Simulation summary

Measurements on YTaO4 (P2/c) find a volume of 12.22 Å³/atom (diffraction). M'-yttrium tantalate (P2/c, monoclinic) was studied in PET-MAD-S 1.6 (machine-learned potential), where its atomic volume equals 12.3 Å3/atom.
Within r2SCAN+rVV10, K4HBrCl2 (P2/m) is found to have an atomic volume of 30.3 Å3/atom.
Within PBEsol, monoclinic Zn3Cd3S2SeTe3 (Cm, monoclinic) is found to have an atomic volume of 26.8 Å3/atom.
orthorhombic CaTe2O7 (P2_12_12_1, orthorhombic) was studied in r2SCAN, where its atomic volume equals 14.0 Å3/atom.
hexagonal SrRh3Si2 (P6/mmm, hexagonal) was studied in r2SCAN, where its atomic volume equals 16.7 Å3/atom.
In the lab, CoO (Fm-3m) shows a volume of 9.65 Å³/atom (diffraction). rhombohedral cobalt monoxide (CoO) (R-3m, rhombohedral) was studied in r2SCAN+U, where its atomic volume equals 9.7 Å3/atom.
Within LAK, tetragonal Ba2Pb4TiO8 (I4/mmm, tetragonal) is found to have an atomic volume of 19.0 Å3/atom.
tetragonal SrNi2Ga2 (I4/mmm, tetragonal) was studied in MACE-MPA-0 (machine-learned potential), where its atomic volume equals 19.0 Å3/atom.
Within PBEsol, SnPb2STe2 (C2/m) (Immm order) (remark: doubtful: it relaxed to a cell whose proportions differ from the given one's by over 8%) is found to have an atomic volume of 30.2 Å3/atom.
Within r2SCAN+rVV10, monoclinic ScSbSe2 (C2/m, monoclinic) is found to have an atomic volume of 26.7 Å3/atom.
Within HSE06, rhombohedral KRhF6 (R-3, rhombohedral) (15 GPa) is found to have an atomic volume of 11.1 Å3/atom.
Within r2SCAN+U, trigonal FrGaCr2O8 (P-3, trigonal) is found to have an atomic volume of 16.8 Å3/atom.
ZnCoS2 (I-42d) was studied in r2SCAN+rVV10, where its atomic volume equals 18.6 Å3/atom.
Within r2SCAN, monoclinic YAg3Sc2Se6 (C2/m, monoclinic) is found to have an atomic volume of 22.7 Å3/atom.
Experiment gives NiO (Fm-3m) a volume of 9.11 Å³/atom (diffraction). rhombohedral nickel(II) oxide (NiO) (R-3m, rhombohedral) was studied in mBEEF, where its atomic volume equals 9.1 Å3/atom.
rhombohedral Rb4Tl3AgBr8 (R-3m, rhombohedral) was studied in r2SCAN+rVV10, where its atomic volume equals 36.1 Å3/atom.